crystal	symmetry	case	functional	remark	result	measured
monoclinic Cd1 Hg2 Rb2 Se4	C2/m	-	r2SCAN+rVV10	-	theoretical smallest direct band-gap energy Eg,dir 1.24 eV; theoretical E_gap with SO coupling 1.14 eV	-
ZrTe5(010) [Cmcm]/W(110) [Im-3m] junction, lattice match 2	-	-	r2SCAN+rVV10	-	work of separation 2.19 J m⁻²; shortest nearest-neighbor distance across the interface 2.65 angstrom; CPD -0.363 eV	-
monoclinic Cu2 Mn1 S2 Sn1 Te2	C2	-	DFT (r2SCAN)	-	bulk modulus K 58 GPa	-
PdSi3P2	P1	holes	r2SCAN + SOC	The undoped crystal's own electrons and holes change the coefficient by 10 μV/K or more up to 10¹⁸ per cm³ at 300 K, up to 10¹⁹ at 600 K and up to 10²⁰ at 900 K, and the second set's often at heavier doping and lower temperature too. Those values, of which some even have their sign reversed, hang on the gap, and on giving electrons and holes the same relaxation time. r2SCAN usually makes a gap too narrow. HSE06 gives these bands a gap of 0.35 eV	thermopower at 300 K for a doping level of 1e+18 cm⁻³ 138 μV/K; thermopower at 300 K for a doping level of 1e+19 cm⁻³ 266 μV/K; thermopower at 300 K for a doping level of 1e+20 cm⁻³ 125 μV/K; thermopower at 300 K for a doping level of 1e+21 cm⁻³ 41 μV/K	-
tetragonal Au1 Mn3 Pd12	P4/mmm	-	DFT (r2SCAN)	-	magnetic moment per atom 0.0 Bohr magnetons per atom	-
LaSc2Ge3	Pnma	-	DFT (r2SCAN)	-	volumetric mass density 5.63 g/cc; E_compound − E_competing phases 124 meV atom⁻¹; atomisation energy per atom 4.74 eV/atom; density of states at the Fermi energy 0.55 per eV per atom	-
Ga27As25N2	P1	-	DFT (r2SCAN)	-	electron band mass 0.06 m_e	-
orthorhombic Cs1 Np1 O6 Sb1	Imma	-	r2SCAN shifted to the HSE06 gap	-	n(0) 2.00; optical permittivity ε_opt 4.01; 589 nm refractive index 2.07; zero-frequency electronic birefringence Δn(0) 0.017; birefringence (λ = 589 nm) 0.030; Abbe's number 18	-
orthorhombic As3 Cu11	Amm2	-	DFT (r2SCAN)	-	worst-axis ρ0λ 38.0 ×10⁻¹⁶ Ω m²	-
tetragonal As1 Mn1 O1 Zn1	P4/nmm	moments alternating up-down-up-down	hybrid DFT (HSE06)	-	theoretical energy gap 0.0 eV	-
AgSnIrS3	Cmcm	-	DFT (r2SCAN)	-	C11 131 GPa; C12 47.7 GPa; C13 44.7 GPa; C22 97.8 GPa; C23 74.2 GPa; C33 170 GPa	-
Li2ReF6	P42/mnm	-	DFT (r2SCAN)	-	Re spin moment magnitude (with SOC) 1.46 μ_B	-
B2 nickel monoaluminide	Pm-3m	-	DFT (r2SCAN)	-	density of electronic states g(E) within roughly 0.2 eV on either side of the Fermi level 0.399 states/eV per atom; Fermi velocity averaged over the Fermi surface 7.578 10⁵ m/s	-
orthorhombic Al3 Ti3 V2	Immm	-	DFT (r2SCAN)	-	Ti–V nearest-neighbor distance 2.62 angstrom; V–Al nearest-neighbor distance 2.66 angstrom; Ti–Al nearest-neighbor distance 2.72 angstrom	-
Al5P3AsSb	R3m	(11-20) surface, 6.0 Å film	DFT (r2SCAN)	-	E_surf 0.9 J m⁻²	-
Ag2Co2NpS6	C2/m	-	DFT (r2SCAN)	-	theoretical energy gap 0.4 eV	-
orthorhombic Fe1 Ni1 Pt1	Amm2	-	DFT (r2SCAN)	-	shear modulus G 78.6 GPa; elastic modulus 210 GPa; Poisson coefficient 0.34; volumetric mass density 13.4 g/cc; inverse volume compressibility 212 GPa; elastic anisotropy index Aᵁ 0.75	-
CoSi2(111) [Fm-3m]/Ir(100) [Fm-3m] junction	-	-	r2SCAN+rVV10	-	work of separation 4.87 J m⁻²; shortest nearest-neighbor distance across the interface 2.27 angstrom; CPD -0.48 eV	-
Ca2ScGaS5	Cmc21	-	hybrid DFT (HSE06)	-	theoretical energy gap 2.8 eV	-
EuMn2Sb2	P-3m1	-	r2SCAN+rVV10	-	fractional change in magnetic moment per fractional change in volume 0.17; inverse volume compressibility 47.2 GPa	-
Gd3SbO7	Cmcm	-	DFT (r2SCAN)	-	bulk modulus K 165 GPa	-
monoclinic Ca4 Ge1 N4	P2_1/c	Sm dopant on a Ca site (Sm_Ca), site 4e, (x, y, z) = (0.05, 0.08, 0.38), μ limit with the lowest defect E_form	r2SCAN with HSE06 band edges	-	formation energy at the VBM for charge state +1 -1.28 eV; formation energy at the VBM for charge state 0 1.16 eV	-
ScNbO4	C2/m	-	DFT (r2SCAN)	-	energy above the hull (EAH) 21 meV atom⁻¹; atomisation energy per atom 6.98 eV/atom; volumetric mass density 4.08 g/cc	-
tetragonal Cd1 Sn1 Te4 Zn2	I-4	(001) plane strained biaxially by +1.5%	hybrid DFT (HSE06)	-	theoretical Eg (direct) 1.936 eV; strain-induced change in total energy 1.566 meV atom⁻¹; average in-plane stress (σxx + σyy)/2 (tensile > 0) 0.519 GPa	-
Ca3Al2Si3O12 garnet	-	P dopant on a Si site (P_Si), under the most favorable growth conditions for the defect	r2SCAN with HSE06 band edges	-	midgap formation energy 0.10 eV	-
orthorhombic Ag1 Cu5	Pmmm	-	DFT (r2SCAN)	-	absorption cross section per particle volume (C_abs/V) for a small sphere immersed in water, 400 to 700 nm 29 μm²/μm³; absorption cross section per particle volume (C_abs/V) for a small sphere immersed in water, 700 to 1350 nm 1.0 μm²/μm³	-
trigonal Mg1 Mn1 O6 Te1	P312	under 2 GPa	mTASK	not the ground state	largest atomic spin magnetic moment 3.110 μ_B	-
CaRu2O6	P-31m	at 600 K	DFT (r2SCAN)	-	median free path of the heat carriers 10 nm; median speed of heat-carrying phonons 2.8 km/s; median lifetime of heat-carrying phonons 3.5 ps	-
monoclinic manganese(IV) selenite	P2_1/c	-	r2SCAN+U	-	fractional change in magnetic moment per fractional change in volume 0.14; inverse volume compressibility 36.3 GPa	-
cubic Ga1 Pd1 Pt1 Sc1	F-43m	neutral missing Ga atom (v_Ga), gallium-rich environment	DFT (r2SCAN)	-	defect formation energy without geometry optimisation 2.21 eV	-
VTe2	Pa-3	-	r2SCAN+rVV10	-	cell volume per atom 26 Å³/atom	VTe2 (C2/m): volume 24.47 Å³/atom (diffraction)
monoclinic Hf2 Na2 Se6 U1	C2/m	-	hybrid DFT (HSE06)	-	theoretical energy gap 0.0 eV	-